{"compound": "tetragonal Al1 B1 P2", "space_group": "P-4m2, no. 115", "system": "-2.25% biaxial strain in the (110) plane, other dimensions held", "method": "DFT-LDA", "softest optical mode frequency at q = 0 (negative if unstable) [1/cm]": 175.2}
{"compound": "T2-MgAl2C2", "space_group": "P-3m1, no. 164", "system": "-0.8% biaxial strain in the (11-20) plane", "method": "PBE+D3(BJ)", "reciprocal of the direction-averaged inverse hole effective mass [m0]": 0.616, "E_strain [meV/atom]": 1.545, "average of the two in-plane principal stresses (tension taken as positive) [GPa]": -2.568}
{"compound": "orthorhombic Ge2 Mg1", "space_group": "Cmcm, no. 63", "method": "r2SCAN meta-GGA", "spectral bandwidth of optical hyperbolicity [eV]": 0.00, "C* value in CIELAB colour space": 4, "CIELAB L*": 88, "CIELAB a*": 2, "CIE 1976 colour parameter b*": 3, "minimum principal-axis plasma energy ħω_p,min [eV]": 6.50}
{"compound": "NiCoF6", "space_group": "R-3", "method": "r²SCAN+U", "highest magnetic moment on any atom [Bohr magnetons]": 3.40, "magnetisation μ0M [T]": 0.88}
{"compound": "trigonal Ga1 In1 N3 Sc1", "space_group": "P3m1, no. 156", "method": "B3LYP", "theoretical band-gap energy [eV]": 3.21}
{"compound": "beta-BiNbO4", "expt.": "BiNbO4 (phase not stated): density 7.297 g/cm³ (from XRD lattice parameters)", "method": "r2SCAN meta-GGA", "crystal density [g/cm3]": 7.36, "energy above the convex hull of competing phases [meV/atom]": 8, "cohesive energy Ec [eV atom⁻¹]": 5.64}
{"compound": "trigonal Ga1 N2 Sc1", "space_group": "P3m1, no. 156", "method": "HSE06 hybrid DFT", "theoretical band-gap energy [eV]": 3.48}
{"compound": "tetragonal F8 Gd1 Hg2", "space_group": "I-42m, no. 121", "method": "r2SCAN meta-GGA", "formation energy per atom [eV atom⁻¹]": -2.44}
{"compound": "delafossite AgInO2", "space_group": "R-3m, no. 166", "system": "at 20 GPa", "expt.": "AgInO2 (3-layer polytype, R-3m) at ambient pressure: a = 3.276, c = 18.875 Å (powder X-ray diffraction)", "method": "DFT (PBEsol)", "a [Å]": 3.098, "unit-cell parameter c [Å]": 18.59, "crystal density [g/cm3]": 8.209, "mean nearest-neighbour (NN) spacing [Å]": 2.019, "minimum first-shell coordination distance d_min of Ag [Å]": 1.990, "distance from silver to the furthest atom in its first coordination sphere [Å]": 1.990}
{"compound": "Ni10Si3O16", "space_group": "R-3m", "system": "double counting: following, kelvin: 600", "method": "PBEsol+DMFT at 600 K", "smaller of the magnetic-ion shares of the valence and conduction band edge states in DMFT, taken as 0 when no gap exists or a wide band sets it [%]": 62}
{"compound": "BN: monolayer hexagonal BN with 1 Al and 4 C added, and 1 B removed, structure 4dc1a7", "method": "PBEsol", "total energy change from the initial state [eV]": -8.05}
{"compound": "CrP2O7", "space_group": "P21", "method": "r²SCAN+rVV10", "energy above the convex hull of competing phases [meV/atom]": 7}
{"compound": "BiSeI", "space_group": "P63mc", "expt.": "BiSeI (Pnma): formation enthalpy -103 kJ/mol (at 298 K, by electromotive force measurements)", "method": "HSE06+D3", "formation energy per atom [eV atom⁻¹]": -0.45}
{"compound": "zincblende MgS", "expt.": "MgS (Fm-3m): bulk modulus 78.9 GPa", "method": "DFT (PBEsol)", "B0 [GPa]": 58}
{"compound": "FeSi-type OsSi", "expt.": "band gap 0.34 eV (direct)", "method": "GW (G0W0@PBE)", "theoretical smallest direct gap [eV]": 0.888}
{"compound": "rhombohedral Cs1 Lu1 S2", "space_group": "R-3m, no. 166", "method": "r²SCAN+rVV10", "theoretical band-gap energy [eV]": 2.33}